Lutetium (Lu)
Electron affinity: 0.24 eV

Neodymium (Nd)
Electron affinity: 0.097 eV